Computed values

compound; space group; system; functional; volume per atom [Å3/atom]; measured
fluorite-type NiSi2; -; ε_[001] = -0.75%, uniaxial; vdW-DF; 14.3; unstrained NiSi2 (Fm-3m): volume = 13.17 Å³/atom (diffraction)
gadolinium copper manganese oxide GdCu2MnO6; C2/m; -; r2SCAN; 11.9; -
YRu2Si2; I4/mmm; -; PBE; 16.8; -
TiCr2 intermetallic; P6/mmm; spin-paired calculation; r2SCAN; 13.0; TiCr2 (P63/mmc): volume = 14.05 Å³/atom (diffraction)
TaVN; P4/nmm; -; r2SCAN; 11.5; -
cesium manganese fluoride Cs3Mn4F16; P-1; -; r²SCAN+U; 17.2; -
MnSbO4; I41md; -; r²SCAN+rVV10; 10.9; -
barium copper oxide Ba2CuO3; Immm; -; PBEsol; 16.8; -
yttrium indium arsenide Y2InAs; Pmmn; -; r2SCAN; 26.4; -
MgCd3O4; Pm; -; r2SCAN; 15.2; -
zirconium beryllium boride ZrBeB; P-6m2; -; r2SCAN; 11.8; -
Re4MnC2; P-3m1; -; r2SCAN; 12.0; -
chalcopyrite NaPN2; I-42d; biaxial ε∥ = +3%, (001) plane; PET-OMAD-S (machine-learned potential); 11.1; unstrained NaPN2 (I-42d): volume = 10.78 Å³/atom (diffraction)
Li3BP2O8; P-1; -; r2SCAN; 10.0; volume = 9.97 Å³/atom (293 K, diffraction)
zircon-type YAsO4; I41/amd; -; PBEsol; 13.1; volume = 12.40 Å³/atom (diffraction)
Sc2AsI2; P-3m1; -; LDA; 25.8; -